DFT results

Compound & Space group & System & Functional & Volume [Å³/atom] & observed \\
\hline
RbLu2CuSeS3 & Cmcm & - & r2SCAN & 23.1 & - \\
cubic F$_{5}$H$_{3}$Sr$_{4}$ & #215 & - & r2SCAN & 16.3 & - \\
tetragonal CoSb$_{2}$Y & #129 & - & r2SCAN & 22.3 & - \\
tetragonal ordered Mg$_{0.5}$Zn$_{1.5}$LaAl$_{2}$ & #115 & - & HSE06 & 21.0 & - \\
NbRhGa & P-62m & - & r2SCAN & 15.3 & - \\
Ru2PdPt3 & P4/mmm & - & r2SCAN & 14.6 & - \\
Hf5Co & Cmmm & - & PBEsol & 19.1 & - \\
BiFe(BO3)2 & R-3 & - & HSE06 & 10.8 & - \\
tetragonal Co$_{2}$CuOPd & #123 & - & PBEsol & 11.4 & - \\
hexagonal Al$_{9}$BaCo$_{2}$ & #191 & - & r2SCAN & 17.7 & - \\
Rh$_{0.5}$Pd$_{0.5}$Te & #194 & randomly substituted solid solution & r2SCAN & 20.9 & - \\
rhombohedral Ag$_{5}$In & #155 & - & PBEsol & 17.3 & - \\
tetragonal AlO$_{8}$Ta$_{2}$Ti & #82 & - & r2SCAN & 10.0 & - \\
triclinic Cl$_{3}$I$_{3}$InNa$_{3}$ & #1 & - & PBEsol & 30.7 & - \\
hexagonal Cu$_{3}$Sr & #194 & - & PBEsol & 19.2 & - \\
Bi2O3 & P-3m1 & - & HSE06 & 15.2 & Bi2O3 (P-421c): volume 16.88 Å³/atom (diffraction) \\